compound  space group  case  lab value  method  remark  result
barium iron niobium oxide BaFe2Nb4O14  No. 2  -  -  r2SCAN+U  -  elastic stiffness C11 125 GPa; elastic stiffness C12 45.0 GPa; elastic stiffness C13 33.2 GPa; elastic stiffness C22 94.3 GPa; elastic stiffness C23 20.3 GPa; elastic stiffness C33 57.1 GPa
ordered Ge2.5Si2.5C2  No. 160  -  -  r2SCAN meta-GGA  -  formation energy per atom 0.49 eV atom⁻¹
VO2F  P212121  -  -  r2SCAN+rVV10  -  volume per atom 11.8 Å^3/atom
a-Al-Hf-Ta-O (cation ratio Al:Hf:Ta = 40:36:24)  -  -  -  r2SCAN+rVV10  a learned potential made the glass  vibrational specific heat (harmonic, T = 500 K) 0.424 kJ/(kg K); vibrational specific heat (harmonic, T = 600 K) 0.442 kJ/(kg K)
ordered Zr0.5Ti1.5N  No. 74  at 4 GPa  -  r2SCAN+D3(BJ)  -  volume per atom 12.8 Å^3/atom
AgGa2O2(PO4)  No. 15  -  -  r2SCAN meta-GGA  -  hole band mass in a direction inclined at 5° to [001] 4.1 mₑ; mh* (5° from a*) 9.4 mₑ; b-axis hole mass mh,b 13 mₑ
Ga7PAs6  No. 160  on the lattice of Al7PAs6  -  r2SCAN meta-GGA  -  average nearest-neighbour interatomic distance 2.436 Å; average nearest-neighbor distance at the 4-coordinate Ga site 2.445 Å
ordered Hf0.5Zr0.5IrCoPb  No. 115  -  -  MACE-MPA-0 (machine-learned potential)  -  B0 174 GPa
Ni2GeSi  No. 11  -  -  r2SCAN meta-GGA  -  Eliashberg coupling constant λ 0.23; Σλ_ν/λ for the three lowest phonon branches (ν = 1–3) 25 %; superconducting Tc 0.00 K; anisotropic Tc 0.00 K; electronic heat capacity coefficient renormalised by electron-phonon coupling 3.1 mJ/(K² mol of formula units); spin-summed Fermi-level DOS 0.27 per eV per atom
Mg-Zn-Ga compound Mg3ZnGa3  No. 12  -  -  r2SCAN meta-GGA  -  absorptive part of the interband relative permittivity at 0.5 eV 87; absorptive part of the interband relative permittivity at 0.75 eV 51; absorptive part of the interband relative permittivity at 1 eV 35; absorptive part of the interband relative permittivity at 1.25 eV 28; absorptive part of the interband relative permittivity at 1.5 eV 30; absorptive part of the interband relative permittivity at 2 eV 33
lanthanum palladium oxide LaPdO3  No. 62  -  -  r2SCAN meta-GGA  -  interband ε2 averaged over 800–2500 nm 5.4
Ti-Pt-Al compound TiPtAl  No. 194  -1.2% uniaxial strain along [11-20]  -  PET-MAD-S 1.6 (machine-learned potential)  without LO-TO splitting  highest-frequency Γ mode without LO–TO splitting 347 cm-1
Ca3Al2P4  C2/c  at 600 K  -  r2SCAN meta-GGA  -  median mean free path (MFP) of heat-conducting phonons 8.8 nm; median group speed of heat-conducting phonon modes 3.5 km/s; median phonon lifetime (heat-carrying modes) 2.3 ps
Mg-Zr-Ni compound MgZr3Ni8  No. 8  neutral antisite magnesium on the zirconium sublattice (next to 1 Mg, 12 Ni and 3 Zr), 36-atom cell, from the pure elements  -  HSE06 hybrid DFT  doubtful: it includes the strain energy of another functional's geometry  formation energy E_f 0.63 eV
rubidium dysprosium oxide RbDyO2  No. 166  at 300 K  -  r2SCAN meta-GGA  -  phononic part of the thermal conductivity 8.0 W/(m K); lattice thermal conductivity κl in the absence of isotopic disorder 8.1 W/(m K); lattice thermal conductivity κL for 100 nm grains 6.0 W/(m K); thermal diffusivity α (lattice only) 3.8 mm²/s; isochoric heat capacity per unit volume 2.13 MJ/(m³ K); heat-capacity-weighted mean anharmonic linewidth relative to frequency (%) 1.8
magnesium aluminum titanium oxide MgAl2TiO6  No. 146  -3.6% uniaxial strain along [0001]  -  HSE06 hybrid DFT  -  lowest zone-center optical phonon frequency (negative if imaginary) 263.1 cm-1
Ni-Cu compound Ni5Cu4  No. 139  -  -  r2SCAN meta-GGA  doubtful  volume per atom 10.9 Å^3/atom
BiSbTe3  P21/m  -  -  r2SCAN+SOC  doubtful: it includes the strain energy of another functional's geometry  formation energy per atom -0.11 eV atom⁻¹
lutetium nickel boride Lu2Ni21B6  No. 225  -  -  r2SCAN meta-GGA  -  volume magnetization μ0M 0.042 T; electron spin polarisation at εF -13 %
lead copper bromide Pb2Cu2Br7  No. 12  -  -  r2SCAN+rVV10 shifted to the HSE06 gap  -  RI (long-wavelength limit) 2.47; electronic dielectric constant 6.08; double refraction at long wavelengths 0.848; birefringence value (Δn) at λ = 589 nm 1.749; energy at which direct absorption first reaches 1 per micrometre 1.26 eV; theoretical absorption onset relative to the band gap 0.06 eV
Li2PbGeS3Se  No. 8  -  -  DFT-LDA  -  volume per atom 20.5 Å^3/atom
rubidium cerium sulfide Rb2Ce2S5  No. 64  -  -  r2SCAN+rVV10  -  volume per atom 26.3 Å^3/atom
Pd-Ag compound Pd2Ag5  No. 15  -  -  r2SCAN meta-GGA  -  mean net atomic charge of Pd from Bader analysis -0.19 e; mean net atomic charge of Ag from Bader analysis 0.07 e
Bi6SeO12  No. 148  positive charge carriers (holes)  -  HSE06 + spin-orbit coupling  -  600 K Seebeck coefficient when doped to 1e+18 carriers per cubic centimeter 729 μV K⁻¹; 600 K Seebeck coefficient when doped to 1e+19 carriers per cubic centimeter 531 μV K⁻¹; 600 K Seebeck coefficient when doped to 1e+20 carriers per cubic centimeter 334 μV K⁻¹; 600 K Seebeck coefficient when doped to 1e+21 carriers per cubic centimeter 148 μV K⁻¹
Ni5(SeO3)4Br2  No. 2  at 600 K  -  r2SCAN+U  -  phonon thermal conductivity along the a axis 1.8 W/(m K); phonon thermal conductivity along b 1.3 W/(m K); κL,c 0.95 W/(m K)
C5H8O5Zn  P21/c  -  -  r2SCAN+rVV10  -  EFG tensor eigenvalue Vzz for Zn 2.92 ×10²¹ V/m²; EFG asymmetry parameter η at the Zn site 0.91; Zn quadrupolar coupling magnitude 8.62 MHz; highest Zn NQR frequency 2.31 MHz
bismuth nickel rhodium oxide Bi2NiRhO8  No. 10  -  -  r2SCAN+U  -  Ni quadrupolar coupling magnitude 21.5 MHz; highest Ni NQR frequency 10.8 MHz; EFG tensor eigenvalue Vzz for Rh -16.1 ×10²¹ V/m²; EFG asymmetry parameter η at the Rh site 0.58
Gd2GeBr2  P-3m1  -  -  r2SCAN + spin-orbit coupling  -  local orbital moment on Gd for spin quantisation along the a axis 0.009 Bohr magnetons
TlTaH2Cl8  No. 2  -  -  r2SCAN+rVV10  -  NN H–Cl separation 1.31 Å; NN Ta–Cl separation 2.35 Å; NN Tl–Cl separation 3.15 Å
lanthanum lutetium copper oxide La3LuCu4O4  No. 107  -  -  r2SCAN meta-GGA  without LO-TO splitting  highest-frequency Γ mode without LO–TO splitting 587 cm-1
beta-BiFeO3  No. 62  -  BiFeO3 (rhombohedrally distorted perovskite, R3c): ordered moment 4.11 μB (single crystal, for Fe)  HSE06 hybrid DFT  -  largest magnitude of the magnetisation integrated over one Fe-centred atomic sphere 4.00 Bohr magnetons
SrZnAs2O7  P21/c  -  -  r2SCAN shifted to the HSE06 gap  -  energy at which direct absorption first reaches 1 per micrometre 5.62 eV; theoretical absorption onset relative to the band gap 0.51 eV; energy at which direct absorption first reaches 10 per micrometre 6.26 eV; α_dir(589 nm) 0.00 per μm; ideal solar cell efficiency for a 0.5 μm thick absorber with direct absorption only 0.0 %